With WC, we obtain for K2NiF4-type Cs2CdCl4 a me* of 0.51 m_e.
Calculations on wurtzite AlSb (P6_3mc) with LAK yield a me* of 0.17 m_e. In the lab, AlSb (F-43m) shows an electron mass of 0.3 m_e (optical).
With GGA-PBE, we obtain for ZB GaAs (-3% biaxial strain in the (111) plane) a me* of 0.02 m_e. In the lab, unstrained GaAs (zinc blende, F-43m) shows an electron mass of 0.067 m_e (literature value).
With PBE+D3(BJ), we obtain for kochkarite (PbBi4Te7) (P-3m1) (+0.75% biaxial strain in the (0001) plane) (remark: doubtful: the gap is so narrow that the bands may be inverted) a me* of 0.11 m_e. In the lab, PbBi4Te7 (P-3m1) shows an electron mass of 0.29 m_e (effective carrier mass, strongly degenerate n-type, plasma edge reflectivity).